Calculated properties

We ran revTPSS on cubic spinel CdCr2O4 (remark: without LO-TO splitting) and found that its top optical phonon is 661 cm⁻¹. In experiments on it, the highest zone-centre phonon is 647 cm⁻¹ (cubic spinel, single crystal, 290 K, Raman scattering). When the Cu_Zn defect in triclinic AgZn3GaS5 (No. 1) is calculated with r2SCAN, against HSE06's band edges, the defect's acceptor level, above the valence-band top is 1.09 eV and the defect's deepest level, from the nearer band edge is 1.09 eV.